First-principles data

At the r2SCAN level, Sc12Fe6In [Im-3] shows a volume of 19.9 Å³ per atom.
According to MACE-MPA-0 (machine-learned potential), FeCo2PtN [P4/mmm] has a volume of 10.9 Å³ per atom.
According to HISS, In5Al2P4As3 [R3m] (+2.4% biaxial strain in the (0001) plane) has a volume of 25.7 Å³ per atom.
At the HSE06 level, HfMoTa2Si4 [Pmmm] shows a volume of 15.7 Å³ per atom.
At the r²SCAN+rVV10 level, LiFeF4 [Cmmm] (under uniaxial strain of +0.8% in the [100] direction) shows a volume of 10.6 Å³ per atom.
At the PBEsol level, RhSn [C2/m] shows a volume of 17.0 Å³ per atom. Experiment gives RhSn (P213) a volume of 16.92 Å³/atom (diffraction).
According to SevenNet-0 (machine-learned potential), ScTi2CrO6 [R3] has a volume of 11.2 Å³ per atom.
According to PET-MAD-S 1.6 (machine-learned potential), LiAg2Cu2 [Cmcm] has a volume of 14.3 Å³ per atom.
According to HSE06, La3SbAs2 [Immm] has a volume of 31.3 Å³ per atom.
According to r2SCAN, Ba2Pd4GaSb3 [P-4m2] has a volume of 23.7 Å³ per atom.
According to r2SCAN, Zr4CuZn [P4/mmm] has a volume of 19.8 Å³ per atom.
At the r²SCAN+rVV10 level, K3P11 [Pbcn] shows a volume of 26.5 Å³ per atom. Experimentally, it has a volume of 26.83 Å³/atom (diffraction).
According to r²SCAN+rVV10, Th3ON2Te2 [P-4m2] has a volume of 22.1 Å³ per atom.
According to PBEsol, Sc2Cu2Al [P4/mbm] has a volume of 16.7 Å³ per atom.
At the r2SCAN level, Ca2RhAl3 [P6_3/mmc] shows a volume of 19.7 Å³ per atom.
According to r²SCAN+U+rVV10, NaCu(SO4)F [C2/c] has a volume of 11.3 Å³ per atom.